Calculated properties

* RaCr(AsO4)2 [C2/m, No. 12]: r²SCAN+U electron effective mass 3.60 m_0
* LuNiGe [Pnma, No. 62]: r²SCAN interband imaginary permittivity ε″ at 0.5 eV 41, interband imaginary permittivity ε″ at 0.75 eV 18, interband imaginary permittivity ε″ at 1 eV 14, interband imaginary permittivity ε″ at 1.25 eV 17, interband imaginary permittivity ε″ at 1.5 eV 16, interband imaginary permittivity ε″ at 2 eV 17
* Ti3GeO8 [C222, No. 21], O self-interstitial (O_i), defect formation energy minimized over growth conditions: r²SCAN with HSE06 band edges formation energy at the VBM for charge state +3 -0.27 eV, formation energy at the VBM for charge state +2 0.41 eV, formation energy at the VBM for charge state +1 1.82 eV, formation energy at the VBM for charge state 0 2.78 eV, formation energy at the VBM for charge state -1 5.80 eV
* NbNi2Ir [P4/mmm, No. 123]: r²SCAN closest Nb–Ir contact distance 2.63 Å, distance between nearest nickel atoms 2.63 Å
* Mg2Co12B7 [Pm]: r²SCAN closest Co–B contact distance 1.98 Å, closest Mg–B contact distance 2.61 Å
* Ca2Co2GeC [Immm, No. 71]: r²SCAN 2p orbital population per C atom (occupied states) 3.7, barycentre of the filled part of the C 2p band referenced to the Fermi energy -3.24 eV
* Cu3P [P63cm]: r²SCAN+rVV10 volume 12 A^3/atom [lab value: volume = 12.48 Å³/atom (diffraction)]
* LaRhSi3 [I4mm, No. 107]: r²SCAN ρ (I ∥ a) at 300 K 29 uOhm cm, ρ (I ∥ c) at 300 K 32 uOhm cm